First-principles data

Within r2SCAN+rVV10 shifted to the HSE06 gap, tetragonal PuCl₄F in I4/m, #87 is found to have an ordinary index n_o at 589 nm (E ⊥ c) of 2.49 and an index of refraction along c at a wavelength of 589 nm of 1.74. Within r2SCAN meta-GGA, orthorhombic SrPd₅As₃ in Cmcm, #63 is found to have a width of the hyperbolic frequency range of 0.00 eV and an average interband contribution to Im(ε) in the 800–2500 nm range of 37. Within r2SCAN+rVV10, tetragonal Ba₅PdSe₄ in I4/mmm, #139 is found to have an energy above the hull (EAH) of 43 meV atom⁻¹, an E_coh per atom of 4.62 eV per atom and a mass density of 5.18 g/cm³. Within DFT-LDA, trigonal Ba₃As₂S₈ in P-3m1, #164 (biaxially strained by -0.75% in the (0001) plane) is found to have a m_e* of 0.37 mₑ. Within r2SCAN+rVV10 with HSE06 band edges, the BaWO₄ (001)/CoCr₂O₄ (100) interface is found to have a barrier height for holes going from BaWO₄ to CoCr₂O₄ of -1.70 eV and a barrier height for electrons going from CoCr₂O₄ to BaWO₄ of 0.66 eV. Within r2SCAN meta-GGA, BaPt3Si in P4mm is found to have a bulk resistivity times mean free path along the axis where the product is largest of 36.0 ×10⁻¹⁶ Ω m². Within r2SCAN meta-GGA, monoclinic Ba₃AgSi₂O₈ in C2/m, #12 is found to have a hole effective mass along the b axis of 2.9 mₑ, a m_h at 11° to the (100) plane normal of 3.3 mₑ and an effective hole mass along a direction tilted 11° from the c axis of 5.0 mₑ. Ti5C2N3 in Immm was studied in r2SCAN meta-GGA, where its density of states within about 0.4 eV of the Fermi energy equals 0.340 states/eV per atom, its shear modulus (VRH average) equals 210.0 GPa, its VRH Young's modulus equals 505.0 GPa, its Poisson's ratio ν_H in the Hill approximation equals 0.202, its v_L (polycrystal) equals 10.39 km/s and its transverse sound velocity v_t of the polycrystalline aggregate equals 6.349 km/s. In the lab, Ti5C2N3 (alloy, Fm-3m) shows a Young's modulus of 459 GPa (298 K, sound velocity) and a Poisson's ratio of 0.212 (298 K, sound velocity). In the lab, TiC0.40N0.60 (rocksalt (B1), Fm-3m) shows a shear modulus of 200 GPa (ceramic, 300 K, surface Brillouin scattering). Within r2SCAN meta-GGA, CdZn(SCN)4 in I-4 is found to have an electron density-of-states effective mass of 2.8 mₑ, an effective density of states in the conduction band at 300 K of 1.2e+20 per cm³, a gap to the next-higher conduction band of 0.74 eV, an effective mass (holes) of 10 mₑ, a hole density-of-states effective mass of 12 mₑ and a valence-band effective DOS at 300 K of 1e+21 per cm³. Within r2SCAN+rVV10, monoclinic LiIn₂S₃I in Cm, #8 is found to have a m_e* of 0.30 mₑ. A (010)-oriented surface of enargite-type Cu₃SbS₄ (Cu₂S₂-terminated, with S beneath) was studied in r2SCAN meta-GGA, where its half the trace of the surface stress tensor (tensile positive) equals -0.2 N/m. Within r2SCAN+U, trigonal MgZnMnF₆ in P-31c, #163 is found to have a Zn quadrupolar coupling magnitude of 4.67 MHz, a highest Zn NQR frequency of 1.40 MHz, a V_zz(Mn) of 0.27 ×10²¹ V/m², an EFG asymmetry parameter η at the Mn site of 0.00, a Mn quadrupolar coupling magnitude of 2.15 MHz and a highest Mn NQR frequency of 0.645 MHz. Within r2SCAN+rVV10 and HSE06, TiMoTe3F in P3m1 (remark: signs depend on the cell's orientation) is found to have an e15 component of the piezoelectric stress tensor of -0.16 C m⁻², an e22 component of the piezoelectric stress tensor of 0.03 C m⁻², an e31 component of the piezoelectric stress tensor of 0.11 C m⁻² and an e33 component of the piezoelectric stress tensor of -0.36 C m⁻². Within r2SCAN meta-GGA, tetragonal Rh₅Ga₄Sn in P4/mmm, #123 is found to have a volume of 14.2 Å³/atom. Within r2SCAN meta-GGA, Hf3Zn3N in Fd-3m is found to have a net magnetization of 0.00 μB/atom. monoclinic ZnInVCl₆ in C2, #5 was studied in HSE06 hybrid DFT, where its computed band gap E_g equals 1.57 eV.